Calculated properties

r²SCAN+rVV10 with HSE06 band edges run on Mo3Ga(100) deposited on Ca2V2O7(100) (remark: this method failed a lab check: a barrier's change between two metals on one substrate) finished: electron Schottky barrier = 0.834 eV, hole Schottky barrier = 3.68 eV
r²SCAN+U, at the ground state's structure run on BaSrLaAlO5 (Ima2) finished: Ce(III) 5d level depth below EC (est.) = 0.74 eV
r²SCAN+U run on La3VO6 (Cmc2_1) finished: mass-specific isochoric heat capacity at 298 K = 0.371 J/(g K)
GGA-PBEsol run on Heusler ZrAu2In finished: cell volume per atom = 19 Å³ per atom; vs experiment: volume = 19.05 Å³/atom (diffraction)
r²SCAN run on K2TaRuO6 (Fm-3m) finished: crystallographic density Dx = 6.196 g/cm^3, mean NN distance = 2.123 angstrom, unit-cell edge length a = 7.879 angstrom, ⟨d⟩ from the Ta site to its 6 NNs = 1.985 angstrom
r²SCAN shifted to the HSE06 gap + SOC run on alpha-bismuth octaborate finished: n(0) = 1.73, ε_inf = 2.99, refractive index at 589 nm = 1.76, birefringence in the long-wavelength limit = 0.084, birefringence value (Δn) at λ = 589 nm = 0.091, Abbe no. = 38
HSEsol run on AgInS2 (AIS) (R-3m) finished: calculated Eg^dir = 0.81 eV, crystallographic density Dx = 6.18 g/cm^3, ΔE vs. competing phases = 64 meV/atom; vs experiment: AgInS2 (chalcopyrite, I-42d): density = 5 g/cm³ (low-temperature form); AgInS2 (tetragonal chalcopyrite, I-42d): band gap = 1.87 eV
HISS run on AgAlTe2 (silver aluminium telluride) (I-42d), Pt replacing Ag, 1 out of 8 (remark: doubtful) finished: calculated maximum bandgap in the neighbourhood of the Fermi energy = 1.386 eV; vs experiment: undoped AgAlTe2 (chalcopyrite, I-42d): band gap = 2.35 eV
r²SCAN run on Mg2CrIr5B2 (P4/mbm) finished: K0 = 232 GPa
r²SCAN + SOC run on Na3LaMn3O3(AsO4)3 (P6_3/m) finished: magnetocrystalline anisotropy constant = -0.18 MJ/m³, magneto-crystalline anisotropy energy E_MCA = -0.12 meV per magnetic atom, spin magnetization μ₀M = 0.42 T
r²SCAN+rVV10 shifted to the HSE06 gap run on Cs2AgI5 (Fmmm) finished: direct optical absorption onset E_onset at 10 μm⁻¹ = 1.79 eV, ideal PCE at 0.5 μm absorber thickness (direct transitions only) = 26.4 %
HSE06 run on rocksaline MgMoN2, Al replacing Mg (remark: further charges may be stable) finished: (+/0) defect level above the top of the valence band = 1.20 eV, (+/0) defect level below the bottom of the conduction band = 0.04 eV
r²SCAN run on LiSnF3 (R3m) finished: ⟨q_Bader⟩(Li) = 0.92 e, ⟨q_Bader⟩(Sn) = 1.59 e, ⟨q_Bader⟩(F) = -0.84 e
r²SCAN+rVV10 run on Ba2BiInTe5 (Cmc2_1) finished: principal component of the electric field gradient at the bismuth site = -15.9 ×10²¹ V/m², ηQ(Bi) = 0.01, absolute value of eQV_zz/h at the bismuth nucleus = 162 MHz, highest Bi NQR frequency = 27.0 MHz, principal component of the electric field gradient at the indium site = 5.88 ×10²¹ V/m², ηQ(In) = 0.93
r²SCAN run on La2CuAg3Sn4 (P-4m2) finished: interband part of Im ε(ω) at a photon energy of 3 eV = 13, interband part of Im ε(ω) at a photon energy of 5 eV = 6.4
r²SCAN run on Sr12Ca6Mg (R-3) finished: cell volume per atom = 51 Å³ per atom
PET-MAD-S 1.6 (machine-learned potential) run on HfSi3C4 (P-4m2) finished: min. optical phonon freq. at Γ (imag. as negative) = 129.8 cm⁻¹
r²SCAN+SOC run on Al8Pb (I4/mmm) finished: calculated energy gap = 0.0 eV
HSE06 run on amorphous Nb2O5, Pb replacing Nb, site average (remark: this method failed its lab check; a learned potential made the glass) finished: (0/-) defect level above the top of the valence band = 1.23 eV, (0/-) defect level below the bottom of the conduction band = 3.08 eV, (-/2-) defect level above the top of the valence band = 2.75 eV, (-/2-) defect level below the bottom of the conduction band = 1.56 eV, (2-/3-) defect level above the top of the valence band = 1.97 eV, (2-/3-) defect level below the bottom of the conduction band = 2.35 eV
TM run on Al2CO (aluminum monoxycarbide) (P-4m2), (001)-plane biaxial strain: +2% finished: cell volume per atom = 11 Å³ per atom
r²SCAN+rVV10 run on film of GaSb(100) on ZnGa2Te4(100) finished: shortest interatomic distance across the interface = 2.60 angstrom
r²SCAN + SOC run on LaTeCl (P4/nmm) (remark: The undoped crystal's own electrons and holes change the coefficient by 10 μV/K or more up to 10¹⁹ per cm³ at 900 K, and the second set's often at heavier doping and lower temperature too. Those values hang on the gap, and on giving electrons and holes the same relaxation time. r2SCAN usually makes a gap too narrow. HSE06 gives these bands a gap of 0.89 eV) finished: undoped electrical conductivity over relaxation time along the a axis at 600 K = 0.0053 ×10¹⁸ per Ω m s, undoped electrical conductivity over relaxation time along the a axis at 900 K = 0.096 ×10¹⁸ per Ω m s, intrinsic electrical conductivity in the c direction divided by the relaxation time at 600 K = 0.0029 ×10¹⁸ per Ω m s, intrinsic electrical conductivity in the c direction divided by the relaxation time at 900 K = 0.048 ×10¹⁸ per Ω m s
r²SCAN run on CaCu4Al (Cmmm) finished: ρ (I ∥ a) at room temperature = 13 μΩ-cm, b-axis resistivity at room temperature = 7.7 μΩ-cm, c-axis resistivity at room temperature = 6.8 μΩ-cm
r²SCAN run on Mn3Pd12Ge (P4/mmm) finished: elastic stiffness constant C11 = 200 GPa, elastic stiffness constant C12 = 149 GPa, elastic stiffness constant C13 = 147 GPa, elastic stiffness constant C33 = 199 GPa, elastic stiffness constant C44 = 77.5 GPa, elastic stiffness constant C66 = 79.4 GPa